Calculated properties

Calculations on NbP in P21/m with PBEsol+DMFT yield a linear specific heat coefficient γ of 2.620 mJ/(mol K²). In experiments on NbP (I41md), the Sommerfeld coefficient is 0.15 mJ/(mol K²) (below 10 K, from the heat capacity, on a single crystal). Calculations on SrAu2S4 in I41/a with r2SCAN yield a S_vib(50 K) of 30.1 J/(mol K), a S_vib(100 K) of 80.5 J/(mol K), a S_vib(200 K) of 165.2 J/(mol K), a S_vib(298 K) of 225.4 J/(mol K), a S_vib(600 K) of 341.6 J/(mol K) and a S_vib(1000 K) of 429.1 J/(mol K). Calculations on DyCr4Al8 in I4/mmm with r2SCAN yield a distance to the convex hull of 0.0 meV per atom, a DOS at the Fermi level of 0.28 per eV per atom, a bare electronic specific heat coefficient γ of 8.6 mJ/(mol K²), a density of 4.63 g/cm3 and a total magnetic moment μ_tot excluding 4f electrons of 0.00 μB per formula unit. With r²SCAN+rVV10, we obtain for InSnSbSe in R3m, rhombohedral a distance to the convex hull of 110 meV per atom, an E_coh per atom of 3.13 eV per atom, a DOS at the Fermi level of 0.06 per eV per atom, a bare electronic specific heat coefficient γ of 0.52 mJ/(mol K²), a density of 5.71 g/cm3 and a formation energy per atom including spin-orbit coupling of -0.229 eV per atom. Calculations on Y₅Ni₂In₄ in Pbam, orthorhombic with r2SCAN yield a distance to the convex hull of 3 meV per atom, an E_coh per atom of 4.20 eV per atom, a DOS at the Fermi level of 0.61 per eV per atom, a bare electronic specific heat coefficient γ of 15.7 mJ/(mol K²) and a density of 6.60 g/cm3. Calculations on KLiPO3F·H2O in P21/c with r2SCAN yield a CV,m at 50 K of 36 J/(mol K), a CV,m at 100 K of 76 J/(mol K), a CV,m at 200 K of 124 J/(mol K), a CV,m at 298 K of 155 J/(mol K), a CV,m at 600 K of 201 J/(mol K) and a CV,m at 1000 K of 222 J/(mol K). Calculations on NiSi in Pmmn, orthorhombic with PBEsol+DMFT yield a linear specific heat coefficient γ of 1.356 mJ/(mol K²). As measured, NiSi (Pnma) has a Sommerfeld coefficient of 1.73 mJ/(mol K²). Calculations on Ti₆IrCo in I4/mmm, tetragonal with PBEsol+DMFT yield a linear specific heat coefficient γ of 38.616 mJ/(mol K²). With r2SCAN, we obtain for Fe–Nb–B amorphous alloy (76 at.% Fe, 10 at.% Nb and 14 at.% B) (remark: a learned potential made the glass) a vibrational entropy (300 K) of 3.24 k_B per atom and an energy of zero-point motion of 44.1 meV per atom. Calculations on CaZrSb2 in R3m with r²SCAN+rVV10 yield a distance to the convex hull of 63 meV per atom, an E_coh per atom of 4.38 eV per atom, a DOS at the Fermi level of 0.26 per eV per atom, a bare electronic specific heat coefficient γ of 2.44 mJ/(mol K²), a density of 5.49 g/cm3 and a formation energy per atom including spin-orbit coupling of -0.936 eV per atom. Calculations on V₂Sn in I4/mmm, tetragonal with PBEsol+DMFT yield a linear specific heat coefficient γ of 6.987 mJ/(mol K²). With r2SCAN, we obtain for RaTl₃ in P6₃/mmc, hexagonal a distance to the convex hull of 12 meV per atom, an E_coh per atom of 2.26 eV per atom, a DOS at the Fermi level of 0.55 per eV per atom, a bare electronic specific heat coefficient γ of 5.16 mJ/(mol K²), a density of 9.76 g/cm3 and a formation energy per atom including spin-orbit coupling of -0.374 eV per atom. Calculations on La₂Pd₃CuGa₄ in P4̄m2, tetragonal with r2SCAN yield a distance to the convex hull of 13 meV per atom, an E_coh per atom of 4.31 eV per atom, a DOS at the Fermi level of 0.63 per eV per atom, a bare electronic specific heat coefficient γ of 15.0 mJ/(mol K²) and a density of 8.06 g/cm3. Calculations on Ca2RuGaN in P4/mmm with r2SCAN yield a distance to the convex hull of 105 meV per atom, an E_coh per atom of 4.19 eV per atom, a DOS at the Fermi level of 0.27 per eV per atom, a bare electronic specific heat coefficient γ of 3.15 mJ/(mol K²) and a density of 4.72 g/cm3. Calculations on W₂VSe₄Te₂ in P3m1, trigonal (-1% equibiaxial strain in (0001)) with PBEsol+DMFT yield a linear specific heat coefficient γ of 28.863 mJ/(mol K²). Calculations on Ta₂TiWCo₈ in P4̄m2, tetragonal (at p = 6 GPa) with PBEsol+DMFT yield a linear specific heat coefficient γ of 75.28 mJ/(mol K²). With r2SCAN, we obtain for BaAgZn2 in Pmmn a distance to the convex hull of 70 meV per atom, an E_coh per atom of 2.16 eV per atom, a DOS at the Fermi level of 0.51 per eV per atom, a bare electronic specific heat coefficient γ of 4.84 mJ/(mol K²) and a density of 6.11 g/cm3. With r2SCAN, we obtain for LaV2Fe9 in R-3m a distance to the convex hull of 163 meV per atom, an E_coh per atom of 4.53 eV per atom, a DOS at the Fermi level of 0.74 per eV per atom, a bare electronic specific heat coefficient γ of 20.9 mJ/(mol K²) and a density of 7.26 g/cm3. Calculations on Ba₂YF₈ in C2/m, monoclinic with r2SCAN yield a distance to the convex hull of 94 meV per atom, an E_coh per atom of 5.24 eV per atom, a DOS at the Fermi level of 0.73 per eV per atom, a bare electronic specific heat coefficient γ of 18.8 mJ/(mol K²) and a density of 5.14 g/cm3. With PBEsol+DMFT, we obtain for Ti₃WRu₃Co in P4mm, tetragonal a linear specific heat coefficient γ of 34.104 mJ/(mol K²). With r2SCAN, we obtain for Ca₃NiPd₈ in R3̄m, rhombohedral a distance to the convex hull of 28 meV per atom, an E_coh per atom of 4.17 eV per atom, a DOS at the Fermi level of 0.44 per eV per atom, a bare electronic specific heat coefficient γ of 12.5 mJ/(mol K²) and a density of 7.98 g/cm3. With r²SCAN+rVV10, harmonic, at constant volume, we obtain for KNaPtTe2 in Cmc21 a lattice specific heat at 298 K in the harmonic approximation (r2SCAN) of 121.0 J/(mol K). Calculations on YMn₂Ga₂C in P4/mmm, tetragonal (uniaxial strain ε = -3% along [100]) with PBEsol+DMFT yield a linear specific heat coefficient γ of 50.232 mJ/(mol K²). With PBEsol+DMFT, we obtain for RuPd₃Ge₂Si₂ in P4mm, tetragonal (+1.5% equibiaxial strain in (001)) a linear specific heat coefficient γ of 19.648 mJ/(mol K²).